{"formula": "K₂N₄NiO₁₂", "sg": "Cc", "xc": "r²SCAN+U", "Pugh's ratio B/G": 2.57, "longitudinal speed of sound [km/s]": 3.66, "transverse acoustic velocity [km/s]": 1.85, "Debye sound velocity v_D [km/s]": 2.08, "characteristic Debye temperature Θ [K]": 257, "minimum lattice thermal conductivity κ_min [W/mK]": 0.71}
{"formula": "CuPtSc₂", "sg": "P4/mmm", "xc": "DFT (r2SCAN)", "Sc 3d orbital occupancy per atom": 1.9, "barycentre of the filled part of the Sc 3d band referenced to the Fermi energy [eV]": -2.44, "Pt 5d orbital occupancy per atom": 9.0, "barycentre of the filled part of the Pt 5d band referenced to the Fermi energy [eV]": -3.92, "Cu 3d orbital occupancy per atom": 9.7, "barycentre of the filled part of the Cu 3d band referenced to the Fermi energy [eV]": -3.23}
{"formula": "Al₂Mn₃O₁₂Si₃", "sg": "Ia3̄d", "xc": "r²SCAN+D3", "remark": "D3 may have made this false", "volume per atom [Å^3/atom]": 9.7, "lab value": "volume 9.79 Å³/atom (261 K, diffraction)"}
{"formula": "C₁₆H₁₄BN₆Tl", "sg": "P2₁", "xc": "r²SCAN+rVV10", "electron DOS mass m_de [m_e]": 6.6, "electron effective density of states (Nc) at 300 K [cm^-3]": 4.3e+20, "energy separation to the next conduction band [eV]": 0.00, "hole mass [m_e]": 14, "density of states effective mass of holes [m_e]": 13, "effective density of states at the valence band edge at 300 K [cm^-3]": 1.1e+21}
{"formula": "Ag2CuPTe4", "sg": "I-4", "xc": "hybrid DFT (HSE06)", "calculated E_g^dir [eV]": 0.53, "calculated E_g (with SOC) [eV]": 0.34, "calculated minimum direct band gap with spin-orbit coupling [eV]": 0.35}
{"formula": "F₆MgSe", "sg": "P2₁/c", "xc": "DFT (r2SCAN)", "energy above the ground-state hull [meV per atom]": 129, "cohesion energy [eV atom⁻¹]": 3.62, "crystallographic density D_x [g cm⁻³]": 3.41}
{"formula": "Mn₂S₄Tl", "sg": "P2/m", "xc": "DFT (r2SCAN)", "remark": "the magnetic order is undecided", "net spin moment [μB per atom]": 1.00}
{"formula": "CuS₃Ta (102)", "sg": "Pnma", "case": "terminated by S over S, from the bulk band edges", "xc": "hybrid DFT (HSE06)", "valence band maximum below the vacuum level [eV]": 6.34}